First-principles data

formula; space group; system; theory; remark; result; measured
TiMoCu2; #187; -; EAM (force field); doubtful: it relaxed to a cell whose proportions differ from the given one's by over 8%; "elastic tensor component C44 34.85 GPa; VRH Poisson's ratio 0.355; longitudinal acoustic velocity (polycrystalline average) 4.107 km s⁻¹; shear sound speed (polycrystalline) 1.948 km s⁻¹; elastic Debye temperature θD 264.0 K"; -
Al2BP3; P3m1; -; PET-OMAD-S (machine-learned potential); -; "elastic tensor component C44 45.93 GPa; VRH Poisson's ratio 0.274; empirical-model Hv 7.796 GPa; longitudinal acoustic velocity (polycrystalline average) 8.133 km s⁻¹; shear sound speed (polycrystalline) 4.538 km s⁻¹; elastic Debye temperature θD 580.4 K"; -
α-Ti; -; -; MEAM (force field); -; "elastic tensor component C44 42.18 GPa; VRH Poisson's ratio 0.318; longitudinal acoustic velocity (polycrystalline average) 6.148 km s⁻¹; shear sound speed (polycrystalline) 3.176 km s⁻¹; elastic Debye temperature θD 407.0 K"; C44 46.7 GPa (single crystal, 300 K), Poisson's ratio 0.321 (isotropic), longitudinal speed of sound 5.99 km/s (298 K), transverse speed of sound 3.125 km/s (polycrystal, 295 K), Debye temperature 420 K (hcp, determined near 4 K)
fluorite-type PtSn2; -; -; GGA-PBEsol; -; "elastic tensor component C44 23.09 GPa; VRH Poisson's ratio 0.386; longitudinal acoustic velocity (polycrystalline average) 3.655 km s⁻¹; shear sound speed (polycrystalline) 1.573 km s⁻¹; elastic Debye temperature θD 187.8 K"; -
TiZr2NbN4; #187; -; PET-MAD-S 1.6 (machine-learned potential); -; "elastic tensor component C44 151.5 GPa; VRH Poisson's ratio 0.203; longitudinal acoustic velocity (polycrystalline average) 8.185 km s⁻¹; shear sound speed (polycrystalline) 4.998 km s⁻¹; elastic Debye temperature θD 737.5 K"; -
CsCl-type CsBr; #221; under 2 GPa; GGA-PBEsol; -; "elastic tensor component C44 15.58 GPa; VRH Poisson's ratio 0.270; longitudinal acoustic velocity (polycrystalline average) 2.965 km s⁻¹; shear sound speed (polycrystalline) 1.666 km s⁻¹; elastic Debye temperature θD 169.1 K"; "CsBr (CsCl structure, Pm-3m) at ambient pressure: C44 7.5 GPa (single crystal, 298 K, adiabatic, ultrasonic), transverse speed of sound 1.393 km/s (polycrystal, derived from elastic constants and density, VRH average); CsBr (CsCl type, Pm-3m) at ambient pressure: longitudinal speed of sound 2.491 km/s (single crystal, 286 K, Hill average of single-crystal constants, ultrasonic pulse); CsBr (Pm-3m) at ambient pressure: Debye temperature 148 K; CsBr (cubic, Pm-3m) at ambient pressure: Poisson's ratio 0.26 (293 K, polycrystal average from single-crystal data)"
WVN; P4/nmm; -; PET-OMAD-S (machine-learned potential); -; "elastic tensor component C44 115.4 GPa; VRH Poisson's ratio 0.306; longitudinal acoustic velocity (polycrystalline average) 6.171 km s⁻¹; shear sound speed (polycrystalline) 3.263 km s⁻¹; elastic Debye temperature θD 490.3 K"; -
Ti2WRu3; P4/mmm; -; PET-OMat-S (machine-learned potential); -; "elastic tensor component C44 110.8 GPa; VRH Poisson's ratio 0.302; longitudinal acoustic velocity (polycrystalline average) 5.878 km s⁻¹; shear sound speed (polycrystalline) 3.129 km s⁻¹; elastic Debye temperature θD 424.6 K"; -
Mg3Bi2; #164; keeping the Mg3Sb2 lattice; GGA-PBE; -; "elastic tensor component C44 19.38 GPa; VRH Poisson's ratio 0.333; longitudinal acoustic velocity (polycrystalline average) 3.515 km s⁻¹; shear sound speed (polycrystalline) 1.758 km s⁻¹; elastic Debye temperature θD 197.1 K"; unstrained Mg3Bi2 (P-3m1): longitudinal speed of sound 3.12 km/s (polycrystal, resonant ultrasound spectroscopy), transverse speed of sound 1.52 km/s, Debye temperature 175 K (single crystal, calorimetric, T^3 term of low-temperature heat capacity)
ScInN2; #115; -; PET-MAD-S 1.6 (machine-learned potential); -; "elastic tensor component C44 70.77 GPa; VRH Poisson's ratio 0.338; longitudinal acoustic velocity (polycrystalline average) 6.243 km s⁻¹; shear sound speed (polycrystalline) 3.090 km s⁻¹; elastic Debye temperature θD 417.6 K"; -
body-centered cubic Li; -; under 3 GPa; GGA-PBE; -; "elastic tensor component C44 12.54 GPa; VRH Poisson's ratio 0.409"; "Li (Im-3m) at ambient pressure: C44 10.8 GPa (single crystal); Li (bcc, Im-3m) at ambient pressure: Poisson's ratio 0.359"
hexagonal diamond Sn; #194; -; GGA-PBEsol; -; "elastic tensor component C44 18.56 GPa; VRH Poisson's ratio 0.273; empirical-model Hv 3.463 GPa; longitudinal acoustic velocity (polycrystalline average) 3.596 km s⁻¹; shear sound speed (polycrystalline) 2.009 km s⁻¹; elastic Debye temperature θD 204.2 K"; "Sn (I41/amd): Poisson's ratio 0.34 (polycrystal, rolled), longitudinal speed of sound 3.43 km/s, transverse speed of sound 1594 m/s, or 1.594 km/s (293 K); Sn (bct, I41/amd): Vickers hardness 5 kgf/mm² (annealed); Sn (white, I41/amd): Debye temperature 195 K (calorimetric, low-temperature limit)"
CaMg2Bi2; #164; under 2 GPa; PET-OMAD-S (machine-learned potential); -; "elastic tensor component C44 30.60 GPa; VRH Poisson's ratio 0.255; longitudinal acoustic velocity (polycrystalline average) 3.688 km s⁻¹; shear sound speed (polycrystalline) 2.115 km s⁻¹; elastic Debye temperature θD 230.3 K"; -
zircon-type LuVO4; -; -; GGA-PBEsol; -; "elastic tensor component C44 46.49 GPa; highest zone-center phonon frequency of the computed cell 905.5 1/cm; VRH Poisson's ratio 0.334; longitudinal acoustic velocity (polycrystalline average) 5.906 km s⁻¹; shear sound speed (polycrystalline) 2.946 km s⁻¹; elastic Debye temperature θD 421.9 K"; -
D022 TiAl3; I4/mmm; -; EAM (force field); doubtful: it relaxed to a cell whose proportions differ from the given one's by over 8%; "elastic tensor component C44 24.45 GPa; VRH Poisson's ratio 0.316; longitudinal acoustic velocity (polycrystalline average) 4.922 km s⁻¹; shear sound speed (polycrystalline) 2.552 km s⁻¹; elastic Debye temperature θD 330.3 K"; C44 92 GPa (tetragonal, single crystal), Poisson's ratio 0.18, Debye temperature 681 K (single crystal, 295 K, from elastic constants, ultrasonic velocities)
HfNbC2; P-3m1; -; SevenNet-l3i5 (machine-learned potential); -; "elastic tensor component C44 98.50 GPa; VRH Poisson's ratio 0.272; longitudinal acoustic velocity (polycrystalline average) 6.733 km s⁻¹; shear sound speed (polycrystalline) 3.766 km s⁻¹; elastic Debye temperature θD 536.8 K"; -
SnSi3; #156; -; GGA-PBEsol; -; "elastic tensor component C44 35.77 GPa; VRH Poisson's ratio 0.261; empirical-model Hv 6.331 GPa; longitudinal acoustic velocity (polycrystalline average) 5.979 km s⁻¹; shear sound speed (polycrystalline) 3.402 km s⁻¹; elastic Debye temperature θD 394.4 K"; -
TiPtAl2; P3m1; -; PET-MAD-S 1.6 (machine-learned potential); -; "elastic tensor component C44 54.93 GPa; VRH Poisson's ratio 0.310; longitudinal acoustic velocity (polycrystalline average) 5.031 km s⁻¹; shear sound speed (polycrystalline) 2.642 km s⁻¹; elastic Debye temperature θD 351.8 K"; -
face-centered cubic Au; -; -; GGA-PBE; -; "elastic tensor component C44 26.20 GPa; VRH Poisson's ratio 0.437; longitudinal acoustic velocity (polycrystalline average) 3.005 km s⁻¹; shear sound speed (polycrystalline) 1.003 km s⁻¹; elastic Debye temperature θD 129.7 K"; C44 42 GPa (cubic, single crystal, 296.5 K), Poisson's ratio 0.425 (300 K), longitudinal speed of sound 3240 m/s (293 K, hard-drawn), transverse speed of sound 1.2 km/s (polycrystal, 295 K), Debye temperature 165 K (fcc, 0 K, calorimetric)
RbO3Br; #160; -; GGA-PBEsol; -; "elastic tensor component C44 13.38 GPa; VRH Poisson's ratio 0.228; longitudinal acoustic velocity (polycrystalline average) 3.018 km s⁻¹; shear sound speed (polycrystalline) 1.791 km s⁻¹; elastic Debye temperature θD 226.4 K"; -
WVGeSi3; #99; -; PET-OMat-S (machine-learned potential); -; "elastic tensor component C44 162.6 GPa; VRH Poisson's ratio 0.197; longitudinal acoustic velocity (polycrystalline average) 6.756 km s⁻¹; shear sound speed (polycrystalline) 4.151 km s⁻¹; elastic Debye temperature θD 569.6 K"; -
HfTa2C3; I4/mmm; -; SevenNet-l3i5 (machine-learned potential); -; "elastic tensor component C44 130.2 GPa; VRH Poisson's ratio 0.260; longitudinal acoustic velocity (polycrystalline average) 6.072 km s⁻¹; shear sound speed (polycrystalline) 3.457 km s⁻¹; elastic Debye temperature θD 504.4 K"; -
rutile MgF2; -; -; GGA-PBEsol; -; "elastic tensor component C44 52.93 GPa; VRH Poisson's ratio 0.282; longitudinal acoustic velocity (polycrystalline average) 7.335 km s⁻¹; shear sound speed (polycrystalline) 4.041 km s⁻¹; elastic Debye temperature θD 604.9 K"; C44 56.4 GPa (tetragonal, single crystal, 298 K), Poisson's ratio 0.27, longitudinal speed of sound 7.4 km/s (rutile, polycrystal), transverse speed of sound 4.164 km/s (rutile, polycrystal, 298 K, ultrasonic pulse), Debye temperature 535 K (tetragonal, single crystal)
TiMo2; #139; -; PET-OMAD-S (machine-learned potential); -; "elastic tensor component C44 53.31 GPa; VRH Poisson's ratio 0.347; longitudinal acoustic velocity (polycrystalline average) 5.667 km s⁻¹; shear sound speed (polycrystalline) 2.744 km s⁻¹; elastic Debye temperature θD 369.5 K"; -
MoB2; P6/mmm; on the lattice of VB2; r²SCAN; -; "elastic tensor component C44 277.1 GPa; free-carrier plasma energy averaged over all directions 9.322 eV; in-plane Drude plasma frequency 8.845 eV; ħω_p,c 10.21 eV; ρ × λ (directional average) 4.805 10⁻¹⁶ Ω m²; in-plane ρλ product 5.262 10⁻¹⁶ Ω m²"; -
SrTl; #221; -; GGA-PBEsol; -; "elastic tensor component C44 26.45 GPa; VRH Poisson's ratio 0.253; longitudinal acoustic velocity (polycrystalline average) 2.678 km s⁻¹; shear sound speed (polycrystalline) 1.539 km s⁻¹; elastic Debye temperature θD 159.3 K"; -
In2SeS; #160; -; PET-OMAD-S+D3(BJ) (machine-learned potential); -; "elastic tensor component C44 18.13 GPa; VRH Poisson's ratio 0.278"; -
HfTi2CN2; #164; -; PET-OMat-S (machine-learned potential); -; "elastic tensor component C44 172.2 GPa; VRH Poisson's ratio 0.227; longitudinal acoustic velocity (polycrystalline average) 7.542 km s⁻¹; shear sound speed (polycrystalline) 4.481 km s⁻¹; elastic Debye temperature θD 672.5 K"; -
Ag2InAu; #123; -; SevenNet-0 (machine-learned potential); -; "elastic tensor component C44 8.76 GPa; VRH Poisson's ratio 0.448"; -
HfNi2Sn; #225; keeping the TiNi2Sn lattice; GGA-PBEsol; -; "elastic tensor component C44 112.0 GPa; largest atomic spin magnetic moment 0.000 Bohr magnetons; VRH Poisson's ratio 0.363; longitudinal acoustic velocity (polycrystalline average) 5.193 km s⁻¹; shear sound speed (polycrystalline) 2.408 km s⁻¹; elastic Debye temperature θD 336.9 K"; unstrained HfNi2Sn (Heusler, Fm-3m): Debye temperature 280 K
SnSiO4; #82; -; PET-OMAD-S (machine-learned potential); -; "elastic tensor component C44 21.03 GPa; VRH Poisson's ratio 0.179; longitudinal acoustic velocity (polycrystalline average) 3.534 km s⁻¹; shear sound speed (polycrystalline) 2.209 km s⁻¹; elastic Debye temperature θD 277.3 K"; -
Ta2WCN2; #156; -; PET-MAD-S 1.6 (machine-learned potential); -; "elastic tensor component C44 203.5 GPa; VRH Poisson's ratio 0.205; longitudinal acoustic velocity (polycrystalline average) 6.074 km s⁻¹; shear sound speed (polycrystalline) 3.699 km s⁻¹; elastic Debye temperature θD 551.1 K"; -